DFT results

Ba2GeSb4S10 (P42/mbc, No. 135), Sb-site Eu, Wyckoff position 8h (0.04, 0.84, 0) / r²SCAN+rVV10 with HSE06 band edges / transition level above valence band (0/-1): 0.71 eV / transition level below conduction band (0/-1): 1.15 eV
Zr3GeO8 (P-43m, No. 215) / rigid-ion Morse (force field) / volume: 11.0 Å³ per atom; vs measured: Zr3GeO8 (I-42m): volume = 10.91 Å³/atom (diffraction)
Li4BeO3 (P-1, No. 2) / r2SCAN / volume: 8.2 Å³ per atom
Ag2Pd(NO2)4 (P21/c, No. 14) / r2SCAN / shear modulus: 6.7 GPa / Young's modulus: 18.4 GPa / Poisson ratio: 0.37 / density: 4.24 g/cm³ / hydrostatic bulk modulus: 18.9 GPa / universal anisotropy index: 5.8
rhombohedral CsGeI3 / r²SCAN and r²SCAN+rVV10 (remark: signs depend on the cell's orientation) / Pockels coefficient (r51): -44.7 pm/V / Pockels coefficient (r22): 28.4 pm/V / Pockels coefficient (r13): -24.0 pm/V / Pockels coefficient (r33): -23.0 pm/V
Pd3Au2In8 (Cmmm, No. 65) / r2SCAN / interband ε2 (0.5 eV): 93 / interband ε2 (0.75 eV): 62 / interband ε2 (1 eV): 33 / interband ε2 (1.25 eV): 21 / interband ε2 (1.5 eV): 18 / interband ε2 (2 eV): 20
ordered inverse spinel MgIn2O4(211) surface (P4122, No. 91) / r2SCAN (remark: may be polar) / surface energy: 1.54 J/m²
AgSbSe2S (Cmc21, No. 36) / MACE-MPA-0 (machine-learned potential) / formation energy: -0.04 eV per atom
Eu3Bi2S4F4(103) surface (I4/mmm, No. 139), outermost layer S (out of SF), subsurface Bi, F (out of SF) and Eu / r²SCAN+rVV10 / surface energy: 0.61 J/m²
ScTl3C3 (P63/mmc, No. 194) / r2SCAN / theoretical band gap: 0.00 eV
defect chalcopyrite ZnGa2S4, Ga-site Mg, crystallographic site 2b, atomic coordinates (0, 0, 0.5) / r²SCAN with HSE06 band edges (remark: further charges may be stable) / transition level above valence band (0/-1): 0.70 eV / transition level below conduction band (0/-1): 2.84 eV
Y2(CO3)3 (I213, No. 199), O-site Cl, crystallographic site 12b, atomic coordinates (0.48, 0, 0.25) / r²SCAN with HSE06 band edges (remark: further charges may be stable) / transition level above valence band (+1/0): 4.21 eV / transition level below conduction band (+1/0): 3.52 eV / transition level above valence band (0/-1): 4.53 eV / transition level below conduction band (0/-1): 3.20 eV
Y2TaPt9 (P4/mmm, No. 123) / r2SCAN / colour CIELAB (L*): 82 / colour CIELAB (a*): -2 / colour CIELAB (b*): -1 / colour CIELAB (C*): 2
Pt3Ni2Al(010) surface (Cmmm, No. 65), slab thickness = 5.8 Å / r2SCAN (remark: doubtful) / work function: 5.02 eV
LiBeSb (P63mc, No. 186) / HSE06 / theoretical band gap: 1.33 eV
Li4SeO5 (C2/c) / r2SCAN / elastic constant (C44): 32.7 GPa / elastic constant (C55): 54.2 GPa / elastic constant (C66): 70.4 GPa / elastic constant (C15): 16.7 GPa / elastic constant (C25): 3.1 GPa / elastic constant (C35): -20.4 GPa